Computed values

Formula	Space group	Case	expt.	Functional	Remark	Result
LaSeF	P63/mmc	Ni on La's site	-	hybrid DFT (HSE06)	-	charge-state transition level (0/-) referenced to the VBM 0.10 eV; charge-state transition level (0/-) under the CBM 2.53 eV; charge-state transition level (-/2-) referenced to the VBM 2.04 eV; charge-state transition level (-/2-) under the CBM 0.58 eV
AlTlFr₂Cl₆	#225	-	-	r2SCAN+rVV10	-	principal EFG component Vzz at the Fr site 0.00 ×10²¹ V/m²; principal EFG component Vzz at the Tl site 0.00 ×10²¹ V/m²; principal EFG component Vzz at the Al site 0.00 ×10²¹ V/m²; principal EFG component Vzz at the Cl site 11.2 ×10²¹ V/m²; electric field gradient asymmetry η at the chlorine nucleus 0.00; magnitude of the Cl quadrupole coupling constant 22.2 MHz
Al₂Ti₃Hf₃	#25	1 + 1 superlattice	-	MACE-MPA-0 (machine-learned potential)	-	K0 119 GPa
chalcopyrite-type zinc germanium phosphide	-	native Ge interstitial (Geᵢ)	-	r2SCAN with HSE06 band edges	-	ZPL position for hole capture by a center of charge +1 1.08 eV; E_rel (h⁺ capture at q = +1) 0.16 eV; average phonon energy ⟨ħω⟩ for hole trapping at a defect of charge +1 27 meV; Huang–Rhys factor (lower bound) for hole capture in the +1 charge state 6.0; classical barrier for nonradiative hole capture in charge state +1 1.28 eV; emission maximum assuming radiative hole capture by a center of charge +1 0.92 eV
Ni₂Mn	#62	on the lattice of MnPd2	-	PBEsol+DMFT	-	calculated band gap 0.00 eV
CaAu5Ge2	Immm	-	-	DFT (r2SCAN)	-	real part ε1 of the complex permittivity for 633 nm light -7.2; imaginary part of the dielectric function at 633 nm 21
AlAg₂GeTe₄	#31	-	-	r2SCAN+rVV10	-	principal EFG component Vzz at the Ag site -2.93 ×10²¹ V/m²; electric field gradient asymmetry η at the silver nucleus 0.60; principal EFG component Vzz at the Al site -0.57 ×10²¹ V/m²; electric field gradient asymmetry η at the aluminum nucleus 0.16; magnitude of the Al quadrupole coupling constant 2.04 MHz; highest ν_NQR(Al) 0.608 MHz
GaTaTiC	#187	-	-	DFT (r2SCAN)	-	absorptive part ε2 of the interband dielectric function averaged from 800 to 2500 nm 32
AuCa₂N	#63	-	-	r2SCAN with spin–orbit coupling	The undoped crystal's own electrons and holes change the coefficient by 10 μV/K or more up to 10²⁰ per cm³ at 300 K, up to 10²⁰ at 600 K and up to 10²¹ at 900 K, and the second set's often at heavier doping and lower temperature too. Those values, of which some even have their sign reversed, hang on the overlap, and on giving electrons and holes the same relaxation time. r2SCAN can close a real gap. HSE06 gives these bands no gap	undoped electrical conductivity over relaxation time along the c axis at 300 K 35 ×10¹⁸ per Ω m s; undoped electrical conductivity over relaxation time along the c axis at 600 K 43 ×10¹⁸ per Ω m s; undoped electrical conductivity over relaxation time along the c axis at 900 K 50 ×10¹⁸ per Ω m s
Ag₂LiNaCl₄	#31	-	-	r2SCAN+rVV10	-	principal EFG component Vzz at the Na site 0.53 ×10²¹ V/m²; electric field gradient asymmetry η at the sodium nucleus 0.00; magnitude of the Na quadrupole coupling constant 1.33 MHz; highest ν_NQR(Na) 0.663 MHz; principal EFG component Vzz at the Li site -0.063 ×10²¹ V/m²; electric field gradient asymmetry η at the lithium nucleus 0.02
cation-ordered rock-salt Li₃NbO₄(100) on a tetragonal AuI(001) substrate	-	-	-	r2SCAN+rVV10	-	work of separation per unit area 0.28 J m-2; shortest nearest-neighbour distance across the interface 3.30 Å; interface dipole -0.01 eV
Sr4MnTi3O12	Im-3m	-	-	r2SCAN+U	-	K0 189 GPa
Ca₅Ba₇	#65	-	-	DFT (r2SCAN)	metallic, and in good metals electrons carry most of the heat	bulk-to-shear modulus ratio 2.23; speed of longitudinal sound waves 2.41 km s⁻¹; S-wave velocity VS 1.28 km s⁻¹; average sound speed v_avg 1.43 km s⁻¹; Debye characteristic temperature 111 K; amorphous limit of the lattice thermal conductivity 0.19 W m⁻¹ K⁻¹
α-BiSeO₃Cl	-	-	-	DFT (r2SCAN)	signs depend on the cell's orientation	Pockels tensor component r52 (electronic part) 0.49 pm/V; Pockels tensor component r63 (electronic part) 0.45 pm/V; Pockels tensor component r41 (electronic part) 0.41 pm/V
BiNb₂Li₃O₉	#164	-	-	MACE-MPA-0 (machine-learned potential)	-	wavenumber of the lowest-lying optical phonon at the Brillouin zone centre (negative if imaginary) -235.6 cm-1
BiPtBaO₆	#149	-	-	DFT (PBEsol)	-	N(E) within ~0.2 eV of EF 0.830 states/eV per atom
LaB6	Pm-3m	-	volume = 10.26 Å³/atom (diffraction)	SevenNet-l3i5 (machine-learned potential)	-	mean atomic volume 10.3 Å³ per atom
CuScCaSe₃	#63	-	-	DFT (LDA)	-	calculated largest energy gap near the Fermi level 0.600 eV; calculated occupied-unoccupied gap 0.600 eV
Sn₂Cu₂Eu	#12	-	-	DFT (r2SCAN)	-	total magnetic moment per atom 0.00 μB per atom
orthorhombic WTe₂(001) on a hexagonal Mg(10-10) substrate	-	-	-	r2SCAN+rVV10	-	work of separation per unit area 0.567 J m-2; shortest nearest-neighbour distance across the interface 2.84 Å; Φ(WTe₂) − Φ(Mg) 0.994 eV
interface between largely disordered Sc₃Al and HfO₂, interfacial oxygen 2 nm⁻²	-	-	-	DFT (r2SCAN)	a learned potential made the glass	workfunction of the detached gate metal 3.196 eV; unrelaxed interfacial separation energy per unit area 3.987 J m-2
α-quartz silica	-	B–Cu complex (B_Si–Cuᵢ)	-	DFT (r2SCAN)	-	pairing energy for (B_Si-Cuᵢ)• from B_Si× + Cuᵢ• (> 0 is attractive) 2.23 eV; pairing energy for (B_Si-Cuᵢ)× from B_Si′ + Cuᵢ• (> 0 is attractive) 1.52 eV
Al2B3N5	I-4m2	at 8 GPa	-	HSE06+BSE	-	lowest direct exciton binding energy 0.332 eV; refractive index at 589 nm including excitonic effects 2.099
Mn₉W₂Sc	#5	-	-	DFT (r2SCAN)	-	maximum spin moment within an atomic sphere 3.31 Bohr magnetons
ScY₃O₆	#36	-	-	DFT (r2SCAN)	-	Y rms displacement from equilibrium along a, ⟨u_a²⟩^(1/2), at 298 K 0.069 Å; rms vibrational amplitude of Y in the b direction at 298 K 0.066 Å; rms displacement of Y along c at 298 K 0.066 Å; Sc rms displacement from equilibrium along a, ⟨u_a²⟩^(1/2), at 298 K 0.078 Å; rms vibrational amplitude of Sc in the b direction at 298 K 0.068 Å; rms displacement of Sc along c at 298 K 0.059 Å
Sm11Mg9Ni4	Cmmm	-	-	DFT (r2SCAN)	-	mean atomic volume 25.4 Å³ per atom
ZnCd₂Se₃	#44	-	ZnCd2Se3 (alloy, P63mc): band gap = 1.99 eV (295 K, photoluminescence)	evGW0	-	calculated band gap 2.04 eV
AgSn4(PO4)6	P-1	-	-	DFT (r2SCAN)	-	NN P–O separation 1.52 Å; NN Sn–O separation 2.00 Å; NN Ag–O separation 2.27 Å
a-SiO₂/largely crystalline HfO₂ stack with a dipole layer of 75% Po/25% Ta oxide	-	-	-	DFT (r2SCAN)	a learned potential made the glass	thickness increase 3.181 Å; formation energy per cation from the crystalline oxide -0.016 eV
TiZnSb₂O₆	#6	-	-	DFT (r2SCAN)	-	b-axis electron effective mass 2.3 mₑ; electron effective mass me* at 5° to [101] 5.3 mₑ; electron effective mass me* at 4° to [10−1] 6.5 mₑ
MoWSe₆	#156	-	-	PET-OMAD-S (machine-learned potential)	-	wavenumber of the lowest-lying optical phonon at the Brillouin zone centre (negative if imaginary) -45.97 cm-1
Pd₂Ni₂TiZrHfAs₄	#6	-	-	DFT (r2SCAN)	-	avg. Bader charge (Hf) 1.77 e; avg. Bader charge (Zr) 1.65 e; avg. Bader charge (Ti) 1.45 e; avg. Bader charge (Ni) -0.20 e; avg. Bader charge (Pd) -0.47 e; avg. Bader charge (As) -0.88 e